First-principles data

## EuAc2O4Cl [P4/mmm]
r2SCAN+rVV10 results
net magnetization: 0.00 μ_B/atom

## TmCoIrB2 [Fdd2]
DFT-PBE results
modulus of rigidity (G): 41 GPa
modulus of elasticity in tension: 114 GPa

## chalcopyrite silver aluminum disulfide
DFT (r2SCAN) results
ε_elec from r2SCAN: 5.25

## Ti3Os [Fm-3m]
DFT (r2SCAN) results
maximum local magnetic moment: 1.21 Bohr magnetons
saturation magnetization: 0.51 T
absolute value of the spin polarization at E_F: 8 %
magnetic energy difference ΔE = E_other − E_FM (lowest-energy other order): 27.5 meV per magnetic atom

## Ti3SnS8 [P-3m1], sheet, 1 layer
optB88-vdW results
cleaving energy: 0.42 J/m²

## Li2Ni12P7 [P-6], double counting: fixed, kelvin: 600
PBEsol+DMFT at 600 K with a fixed double counting, paramagnetic results
DMFT gap in the paramagnetic phase: 0.0 eV
m*/m_band (DMFT): 1.3
γ per formula unit (DMFT): 30.5 mJ/(mol K²)
DMFT long-time local moment along one axis in the paramagnetic state, maximum over sites: 0.1 Bohr magnetons
largest equal-time local moment along one axis in DMFT: 1.01 Bohr magnetons

## LiMnGeF7 [C2]
r2SCAN+rVV10 results
average volume per atom: 11.2 A^3/atom

## Ag2ZnGeTe4 [I-4]
r2SCAN+rVV10 results
density: 5.98 g/cm³
energy relative to the most stable decomposition products: -1 meV/atom
E_coh per atom: 2.94 eV/atom

## silver(I) carbonate [C2/m], cell parameters taken from Na2CO3
hybrid DFT (HSE06) results
calculated lowest direct bandgap: 2.499 eV

## InGeI3 [Pnma]
r2SCAN+rVV10 results
density: 5.26 g/cm³
energy relative to the most stable decomposition products: 106 meV/atom
E_coh per atom: 2.60 eV/atom

## KCdSb [P4/nmm]
r2SCAN+rVV10 results
average volume per atom: 31.4 A^3/atom

## KSbO2 [C2/c]
r2SCAN+rVV10 results
net magnetization: 0.00 μ_B/atom

## L12 scandium trialuminide, (111) biaxial strain, ε = +2.4%
AM05 results
in-plane ρ_0 × λ (⊥ c): 12.94 10⁻¹⁶ Ω m²
(ρλ)_c: 13.14 10⁻¹⁶ Ω m²
E_strained − E_unstrained: 12.00 meV/atom
average in-plane stress (tensile positive): 4.606 GPa

## Pb2TeS [P4/mmm]
DFT-PBEsol results
Voigt–Reuss–Hill shear modulus: 28.58 GPa
Young's modulus (Voigt–Reuss–Hill average): 72.38 GPa
highest Γ-point phonon frequency of the simulation cell: 113.7 cm^-1
Poisson's ratio (Voigt–Reuss–Hill average): 0.267
aggregate compressional wave velocity V_P: 3.346 km s⁻¹
isotropic aggregate V_S: 1.888 km s⁻¹

## lanthanum scandate [R-3c], at 6 GPa
SCAN results
effective mass of electrons: 1.10 m₀

## Hg2FeWO6 [P-1]
r2SCAN+U results
maximum local magnetic moment: 3.98 Bohr magnetons
saturation magnetization: 0.00 T
magnetic energy difference ΔE = E_other − E_FM (lowest-energy other order): -24 meV per magnetic atom

## B2 LaIn, (210) face
r2SCAN+rVV10 results
surface energy: 1.17 J/m²

## C point defect in the Al1Ga35N36 host
HSE06 with charge correction, and PBE+U band edges corrected to HSE06 results
defect level above the VBM: 0.9762 eV

## antifluorite sodium selenide
DFT-PBEsol results
remark: doubtful
harmonic average of the effective mass of holes over crystal directions: 0.730 m₀

## NaSn4(PO4)3 [R3c]
hybrid DFT (HSE06) results
calculated min. direct gap: 4.76 eV

## CuAu-ordered Ga2PAs [P-4m2], -3% biaxial strain in the (001) plane
DFT-PBEsol results
Voigt–Reuss–Hill shear modulus: 48.14 GPa
Young's modulus (Voigt–Reuss–Hill average): 122.7 GPa
elastic constant C11: 171.6 GPa
elastic constant C12: 35.98 GPa
elastic constant C13: 63.34 GPa

## InAl2PAs2 [I-4m2], (001) biaxial strain, ε = -0.75%
DFT-PBEsol results
calculated band-gap energy: 1.18 eV

## HfVF6 [Fm-3m]
r2SCAN+U results
average volume per atom: 16.9 A^3/atom
lab value: volume = 16.25 Å³/atom (diffraction)

## α-titanium [P63/mmc], at 1.5 GPa
GFN1-xTB (tight binding) results
average volume per atom: 18.1 A^3/atom
lab value: Ti (P63/mmc) at ambient pressure: volume = 17.66 Å³/atom (diffraction)